Simulation summary

According to HSE06 hybrid DFT, Cs2CaGeBr6 [R-3] has a calculated minimum direct band gap of 4.06 eV.

According to DFT (PBEsol), Lu2HgF8 [C2/m] has a calculated minimum direct band gap of 2.95 eV.

According to HSE06 hybrid DFT, Cd(OH)2 [P31m] has a calculated minimum direct band gap of 3.46 eV.

At the HSE06 hybrid DFT level, TlF [P63/mmc] shows a calculated minimum direct band gap of 3.92 eV.

According to DFT (PBE), Y3ScO6 [R-3] (no spin) has a calculated minimum direct band gap of 4.60 eV.

According to HSE06 hybrid DFT, KNa2Cu3Sb2 [R-3m] has a calculated minimum direct band gap of 1.19 eV.

At the r²SCAN+rVV10 level, gamma-PdCl2 [P21/c] shows a calculated minimum direct band gap of 1.12 eV.

According to HSE06 hybrid DFT, CsRbP2S6 [Imm2] has a calculated minimum direct band gap of 3.01 eV, a D_calc of 2.48 g/cc and an energy relative to competing phases of 2 meV/atom.

At the HSE06 hybrid DFT level, LuCuMgS3 [Cmcm] shows a calculated minimum direct band gap of 2.37 eV.

According to HSE06 hybrid DFT, PdF2-type ZnF2 has a calculated minimum direct band gap of 6.13 eV. When ZnF2 (P42/mnm) is measured, the band gap is 7.0 eV.

According to HSEsol, KAu3S2 [P63/mmc] has a calculated minimum direct band gap of 1.76 eV, a D_calc of 5.88 g/cc and an energy relative to competing phases of 60 meV/atom.

At the r2SCAN meta-GGA level, LiVMoO4 [Imma] shows a calculated minimum direct band gap of 0.54 eV.

According to PBE0, Na(ClO4)He4 [Amm2] has a calculated minimum direct band gap of 9.22 eV, a D_calc of 1.18 g/cc and an energy relative to competing phases of 88 meV/atom.

According to HSEsol, MgBeSiC2 [P2/m] has a calculated minimum direct band gap of 2.87 eV and a D_calc of 3.05 g/cc.

According to r²SCAN+rVV10, Cs2TiCl6 [Fm-3m] has a calculated minimum direct band gap of 2.54 eV.

At the HSE06 hybrid DFT level, NbSeI [F-43m] shows a calculated minimum direct band gap of 1.22 eV.

At the HSEsol level, BaSrHg2O4 [R-3m] shows a calculated minimum direct band gap of 4.01 eV, a D_calc of 6.72 g/cc and an energy relative to competing phases of 14 meV/atom.

According to HSE06 hybrid DFT, LiScS2 [Cm] has a calculated minimum direct band gap of 2.47 eV.

At the HSE06 hybrid DFT level, MgIn2Te3I2 [P3m1] shows a calculated minimum direct band gap of 1.56 eV.

At the HSE06 hybrid DFT level, ordered CuI0.5Cl0.5 [I-42d] shows a calculated minimum direct band gap of 2.58 eV.

At the HSE06 hybrid DFT level, LiThGeF7 [P1] shows a calculated minimum direct band gap of 6.28 eV.

At the r²SCANh level, Sr2BN2H [Cmcm] shows a calculated minimum direct band gap of 3.41 eV, a D_calc of 3.71 g/cc and an energy relative to competing phases of 47 meV/atom.

At the HSE06 hybrid DFT level, maleevite (BaSi2B2O8) shows a calculated minimum direct band gap of 7.54 eV.

According to HSE06 hybrid DFT, Ba2HfTiN4 [P4mm] has a calculated minimum direct band gap of 2.01 eV, a D_calc of 6.87 g/cc and an energy relative to competing phases of 7 meV/atom.

At the HSE06 hybrid DFT level, Li5ZnSnSb [R3m] shows a calculated minimum direct band gap of 0.89 eV.

According to HSE06 hybrid DFT, K2PtF6 [P-3m1] has a calculated minimum direct band gap of 4.98 eV, a D_calc of 4.62 g/cc and an energy relative to competing phases of -209 meV/atom.

According to HSE06 hybrid DFT, Cs3Ca2H4F3 [I4/mmm] has a calculated minimum direct band gap of 4.77 eV.

According to HSE06 hybrid DFT, CaCO3 [P212121] has a calculated minimum direct band gap of 7.14 eV.

According to DFT (PBE), Gd2CdS4 [Fd-3m] has a calculated minimum direct band gap of 1.14 eV.

At the HSE06 hybrid DFT level, Pb2HgO2Br2 [C2/m] shows a calculated minimum direct band gap of 3.29 eV.

At the r2SCAN meta-GGA level, GdF3 [Pnma] shows a calculated minimum direct band gap of 6.45 eV. Experiment gives GdF3 (Pnma) a band gap of 11.0 eV (film).

At the HSE06 hybrid DFT level, monoclinic Cu2SiS3 shows a calculated minimum direct band gap of 2.46 eV. When Cu2SiS3 (Cc) is measured, the band gap is 2.56 eV (powder).